Simulation summary

Q: What does HSE06 give for GaSiS (R-3m, #166)?
A: The computed least direct gap is 1.79 eV.

Q: What does HSE06 give for Rb3AuSn4 (Pmmn)?
A: The computed least direct gap is 1.22 eV.

Q: What does HSE06 give for the cesium potassium selenide CsKSe (P6_3/mmc, #194)?
A: The computed least direct gap is 3.12 eV.

Task: estimate the r2SCAN+D4 result for the bismuth mercury bromide Bi2HgBr4 (C2/m, #12).
Answer: computed least direct gap 0.97 eV

Task: estimate the rev-vdW-DF2 result for Sn2SiF8 (C2).
Answer: computed least direct gap 4.90 eV

Q: What does HSE06 give for sodium polonide (Na2Po) (Fm-3m, #225)?
A: The computed least direct gap is 1.99 eV.

Q: What does HSE06 give for the lutetium silver sulfide LuAgS2 (I4_1md, #109)?
A: The computed least direct gap is 3.15 eV, the density is 6.75 g/cm³ and the energy above competing phases is 28 meV/atom.

Task: estimate the HSE06 result for Sr2ZrTeO6 (C2/m, #12).
Answer: computed least direct gap 2.84 eV

Task: estimate the PBE result for the magnesium molybdenum oxide Mg2MoO5 (C2/c, #15).
Answer: computed least direct gap 3.93 eV

Q: What does HSE06 give for MgSb2O4 (I4/mmm, #139)?
A: The computed least direct gap is 2.13 eV.

Q: What does PBE give for the yttrium magnesium scandium oxide YMgScO4 (Cmc2_1, #36)?
A: The computed least direct gap is 3.30 eV.

Task: estimate the HSE06 result for the strontium copper scandium sulfide SrCuScS3 (Cmcm, #63).
Answer: computed least direct gap 2.13 eV

Task: estimate the r2SCANh result for LuTaO3(TeO3) (Pna21).
Answer: computed least direct gap 4.14 eV, computed band gap with spin-orbit coupling 3.95 eV, density 8.01 g/cm³ and energy above competing phases 98 meV/atom

Q: What does HSE06 give for the cesium lithium thallium fluoride Cs2LiTlF6 (Fm-3m, #225)?
A: The computed least direct gap is 5.53 eV, the density is 5.68 g/cm³ and the energy above competing phases is 35 meV/atom.

Q: What does r2SCAN give for Cu3VO4 (I-42m)?
A: The computed least direct gap is 0.55 eV.
Experiment gives it an optical gap of 1.17 eV (roughly, at an unstated temperature, by diffuse reflectance, on a powder).

Task: estimate the HSE06 result for ordered RbI0.25Br0.75 (Im-3m, #229).
Answer: computed least direct gap 5.00 eV

Q: What does HSE06 give for zinc-blende magnesium selenide?
A: The computed least direct gap is 3.62 eV.
In experiments on it, the band gap is 4.05 eV (zinc blende, 300 K).

Q: What does HSE06 give for ZnIn2S4 (P21/m)?
A: The computed least direct gap is 2.49 eV.
In the lab, ZnIn2S4 (hexagonal, P63mc) shows a band gap of 2.5 eV (powder, 300 K, UV-Vis diffuse reflectance).

Task: estimate the HSE06 result for the rubidium niobium telluride Rb3NbTe4 (Cmc2_1, #36).
Answer: computed least direct gap 1.83 eV and computed band gap with spin-orbit coupling 1.67 eV

Q: What does r2SCAN give for post-perovskite sodium magnesium fluoride?
A: The computed least direct gap is 7.91 eV.

Q: What does r2SCAN give for Sr2NiH2O2 (I4/mmm, #139)?
A: The computed least direct gap is 1.18 eV.

Task: estimate the HSE06 result for HgAuTeCl (P2_1/m, #11).
Answer: computed least direct gap 1.17 eV

Task: estimate the HSE06 result for the sodium lithium oxide NaLiO (P4/nmm, #129).
Answer: computed least direct gap 4.98 eV

Task: estimate the r2SCANh result for Mg2BN2Br (C2/c, #15).
Answer: computed least direct gap 5.13 eV, density 3.02 g/cm³ and energy above competing phases 8 meV/atom
When Mg2BN2Br (monoclinic) is measured, the density is 3.004 g/cm³ (powder, X-ray density).

Q: What does r2SCANh give for the barium bismuth phosphide Ba3BiP (P-6m2, #187)?
A: The computed least direct gap is 1.17 eV and the density is 5.25 g/cm³.

Q: What does HSE06 give for mercury(II) bromide iodide (HgIBr) (Cmc2_1, #36)?
A: The computed least direct gap is 2.98 eV.
Experiment gives HgIBr (alloy, Cmc21) a band gap of 2.7 eV (approximate absorption edge from UV-vis diffuse reflectance).

Task: estimate the HSE06 result for Bi6O4S5 (I4/mmm, #139).
Answer: computed least direct gap 1.26 eV

Q: What does HSE06 give for LiTiPdIn intermetallic (F-43m, #216)?
A: The computed least direct gap is 1.38 eV.

Q: What does r2SCAN give for KThP3O10 (P2_12_12_1, #19)?
A: The computed least direct gap is 5.80 eV.

Q: What does HSE06 give for 3R beta-copper(I) thiocyanate (R3m, #160)?
A: The computed least direct gap is 3.79 eV.
Measurements on CuSCN (rhombohedral beta-CuSCN, R3m) find a smallest direct gap of 3.84 eV (film, UV-vis absorption).

Q: What does r2SCAN+U give for the lutetium iron hafnium oxide LuFe4Hf3O12 (P1, #1)?
A: The computed least direct gap is 1.39 eV.

Task: estimate the HSE06 result for chalcopyrite-type copper iron selenide.
Answer: computed least direct gap 1.52 eV